Simulation summary

* Im-3m Nb(110) on P42/mnm MgF2(110): r²SCAN+rVV10 (remark: this method failed a lab check: work of separation) interface separation energy 0.819 J/m^2
* InTiY₂N in P4/mmm, tetragonal: r2SCAN V_zz at the Y nucleus -8.91 ×10²¹ V/m², electric field gradient asymmetry η at the yttrium nucleus 0.36, V_zz at the Ti nucleus -10.8 ×10²¹ V/m², electric field gradient asymmetry η at the titanium nucleus 0.00, size of the Ti NMR quadrupolar coupling C_Q 64.2 MHz, highest NQR transition frequency for Ti 13.8 MHz
* CrVO4-type TiPO₄: GW (G0W0 from r²SCAN) calculated smallest direct band-gap energy E_g,dir 2.71 eV, calculated electronic band gap E_g with SOC included 2.64 eV, quasiparticle weight at the valence band maximum 0.70, quasiparticle renormalization factor Z at the CBM 0.71
* ScBiO₄ in P2₁2₁2, orthorhombic, (101) slab: r2SCAN specific surface energy 1.46 J/m^2
* gallium arsenide–Ga₀.₄₃₇₅In₀.₅₆₂₅P heterointerface (substrate: GaAs(001)): HSE06+SOC conduction band step from the first layer to the second layer 0.102 eV, valence band step from the second layer to the first layer 0.429 eV, calculated E_g(first layer) 1.304 eV, calculated E_g(second layer) 1.835 eV
* TeS₂ in R-3m, rhombohedral: r²SCAN+rVV10 m_h* (ab plane) 0.55 m₀, m_h* along c 0.99 m₀
* FeCu₂GeSe₄ in I-42m, tetragonal, at T = 300 K: r2SCAN frequency ω at which the normalized cumulative κ_L reaches 50% 33 cm^-1, frequency ω at which the normalized cumulative κ_L reaches 90% 80 cm^-1
* LaCa₂KF₈ in P4/mmm, tetragonal: r2SCAN V/N 15.1 Å3/atom
* AuOCl in R-3, rhombohedral: r2SCAN highest polar LO phonon frequency 641 cm^-1
* BeZn₃Te₄ in P-43m, cubic, hole self-trapping: r²SCAN+rVV10 (remark: no self-trapped carrier was found) self-trapping energy E_ST 0.00 eV
* calcium oxide (100) covered by Hf₃AlN (021), coincidence cell 2: r²SCAN+rVV10 (remark: this method failed a lab check: work of separation) interface separation energy 1.29 J/m^2
* ZnAg₂Ca₃ in Cmmm, orthorhombic: PBEsol N(E) within ~0.2 eV of E_F 0.790 states/eV per atom, G_VRH 15.99 GPa, modulus of elasticity (Hill average) 42.39 GPa, direction-averaged Drude plasma frequency 5.871 eV, ρ_0λ averaged over transport directions 9.707 10⁻¹⁶ Ω m², Voigt-Reuss-Hill Poisson ratio ν_VRH 0.326
* SbF3 in P4/nmm: HSE06 calculated smallest direct band-gap energy E_g,dir 4.60 eV, calculated electronic band gap E_g with SOC included 4.22 eV, calculated minimum direct band gap with spin-orbit coupling 4.22 eV; vs experimental value: SbF3 (Ama2): optical gap 4.3 eV (UV-vis-NIR absorption edge)
* P42/mnm MoO2(001) on Fm-3m PbS(100), fit 2: r²SCAN+rVV10 shortest distance across the interface 2.36 Å, interfacial dipole 0.229 eV
* Re₆TlSe₈Cl₃ in P-1, triclinic: r2SCAN hole mass 19° off the ab-plane normal 1.3 m₀, hole effective mass at 18° from the a axis 7.4 m₀, effective mass of holes at 4° to the b-axis 20 m₀
* B2 RuAl in Pm-3m: r2SCAN clean-limit London penetration depth (r2SCAN, with any spin-orbit correction) 29 nm, clean-limit coherence length (r2SCAN, with any SOC correction) 2599 nm, electron–phonon coupling constant times mean square phonon energy (r2SCAN, including any spin–orbit correction) 196 meV², ω_log (r2SCAN, with any SOC correction) 19.6 meV
* ScKP₂Se₇ in C2, monoclinic: r²SCAN+SOC magnitude of the valence-band spin splitting 9 meV, spin-splitting parameter α of the valence band 0.34 eV Å, spin splitting of the conduction band 23 meV
* Y₂LuLaO₆ in Pm, monoclinic, uniaxial strain ∥ [100]: +1%: r2SCAN lowest zone-centre optic mode frequency (negative when imaginary) 81.14 cm^-1, direction-averaged optical dielectric constant 4.232, mean long-wavelength refractive index 2.057
* beta-Cs₂SO₄, Cs vacancy defect (Vac_Cs), on the 4c site with fractional coordinates (0.33, 0.25, 0.91): r²SCAN with HSE06 band edges (remark: further charges may be stable) number of unpaired electrons in the 0 charge state 1, number of unpaired electrons in the -1 charge state 0.00
* Ag₅Mn in Amm2, orthorhombic: r2SCAN (remark: not the ground state) N(E) within ~0.2 eV of E_F 0.334 states/eV per atom, spin polarization near the Fermi level -17.40 %, largest atomic spin magnetic moment 4.420 Bohr magnetons
* wolframite-type GaTaO4 in P2/c, +1% biaxial strain in the (001) plane: PBEsol V/N 10.7 Å3/atom
* Ga₅FeRu₄ in P4/mmm, tetragonal, (110) slab, 8.4 Å thin film: HSEsol (remark: doubtful) work function Φ 4.85 eV
* delafossite AlCuO₂ in R-3m, rhombohedral, (11-20) slab, 7.1 Å thin film: HSE06 calculated band gap E_g 2.96 eV
* R-Nb₂O₅, +1.5% equibiaxial strain in (100): LDA (remark: doubtful) direction-averaged hole mass m_h (harmonic mean) 1.949 m₀
* NbPd₃/β-Ga₂O₃ (100) metal-semiconductor junction: r2SCAN interface energy per unit area 0.42 J/m^2
* clinopyroxene CaZnGe2O6 in C2/c, Eu on Ca's site: r²SCAN with HSE06 band edges spectral width of the emission at T = 300 K (h⁺ capture, initial q = 0) 0.50 eV
* Bi₃In₃Sc₁₀ in P-62m, hexagonal: r2SCAN size of the Bi NMR quadrupolar coupling C_Q 251 MHz, highest NQR transition frequency for Bi 41.8 MHz
* Ba3SnTeS4 in Cmcm, F on S's site, site 8f at 0 0.11 0.55: r²SCAN+rVV10 with HSE06 band edges 0–0 transition energy for hole capture starting from charge state 0 1.42 eV, reorganisation energy λ for hole capture by a centre of charge 0 1.38 eV
* ordered Sn₀.₅Ge₀.₅S₂ in C2/m, monoclinic: r²SCAN+rVV10 in-plane electron mass 0.42 m₀, DOS effective mass m_d* of the conduction band 1.8 m₀, effective density of states in the conduction band at 300 K 5.9e+19 cm⁻³, energy difference between the first and second conduction bands 0.25 eV, effective mass of holes 0.86 m₀, in-plane hole mass 0.64 m₀
* SnIn₂AgAu₂ in P-4m2, tetragonal, -2.25% equibiaxial strain in (001): PET-OMAD-S (machine-learned potential) energy relative to the unstrained structure 3.164 meV/atom, average in-plane stress (tensile positive) -0.960 GPa
* Sn₂Pt₂VSc in Pmn2₁, orthorhombic: r2SCAN E_hull 0.0 meV/atom, energy of cohesion 5.26 eV per atom, D_calc 9.88 g/cm³, formation enthalpy with spin-orbit coupling -0.817 eV per atom
* Ba5ZnIr4O18 in P1: r2SCAN V/N 15.4 Å3/atom